First-principles data

According to DFT-HSE06, PdUSb2 (P4/nmm) (remark: not the ground state; doubtful) has a volume of 23 Å³ per atom. Measurements on C6H12O12·2H2O (P-1) find a volume of 7.50 Å³/atom (295 K, diffraction). According to r²SCAN+rVV10, C6H12O12·2H2O (P-1) has a volume of 7 Å³ per atom.